1. GaCd2CuTe4 (I-42m, #121): r2SCAN+rVV10 average linear TEC at T = 100 K 4.7 ppm/K, average linear TEC at T = 200 K 7.1 ppm/K, average linear TEC at T = 300 K 7.6 ppm/K, average linear TEC at T = 400 K 7.8 ppm/K, average linear TEC at T = 500 K 7.9 ppm/K, average linear TEC at T = 700 K 8.0 ppm/K
2. Pt7RhLa2P (Amm2, #38): DFT-r2SCAN interband part of Im ε(ω) at a photon energy of 3 eV 14, interband part of Im ε(ω) at a photon energy of 5 eV 7.1
3. InAs/In0.3125Al0.6875As0.5Sb0.5 on InP(001): HSE06 + spin-orbit coupling barrier height for electrons going from InAs to In0.3125Al0.6875As0.5Sb0.5 1.18 eV, barrier height for holes going from InAs to In0.3125Al0.6875As0.5Sb0.5 -0.109 eV, theoretical band gap Eg of InAs 0.319 eV, theoretical band gap Eg of In0.3125Al0.6875As0.5Sb0.5 1.39 eV
4. RhMgLiO4 (Imma, #74): DFT-r2SCAN average Bader charge of Li 0.91 e, average Bader charge of Mg 1.75 e, average Bader charge of Rh 1.82 e, average Bader charge of O -1.12 e
5. BiAsSe3 (P21/m, #11), vacant selenium site, crystallographic site 2e at (0.58, 0.25, 0.37), synthesis conditions most favoring the defect: r2SCAN+rVV10 with HSE06 band edges (remark: further charges may be stable; By its imaginary polar vibration the perfect crystal would distort at 0 K, and these numbers are for the undistorted form) ΔHf (EF = E_VBM + Eg/2) 0.41 eV
6. Ti2Mo (Fmmm), on the lattice of V2Mo: HISS theoretical band gap 0.00 eV
7. selenium (P21, #4): HSE06+D3(BJ) theoretical lowest direct bandgap 0.936 eV; vs experiment: Se (P3221): smallest direct gap 1.95 eV (at an unstated temperature)
8. InLa2Si2 (P4/mbm, #127), neutral vacant silicon site, relative to the pure elements, supercell of 30 atoms: SevenNet-l3i5 (machine-learned potential) E_f 1.26 eV
9. Pt2ScCa2 (C2/c, #15): DFT-r2SCAN formation energy -0.96 eV atom⁻¹
10. NbMgBr6 (P-31c, #163): DFT-HSE06 theoretical band gap 1.32 eV
11. In7AlP8 (F-43m), interstitial H: DD-RSH-CAM transition level ε(−1/+1) measured from the VBM 1.27 eV, transition level ε(−1/+1) measured down from the CBM 0.47 eV
12. In4GaZnLa6 (I4/mmm, #139): SevenNet-l3i5 (machine-learned potential) mean atomic volume 29.6 Å³ per atom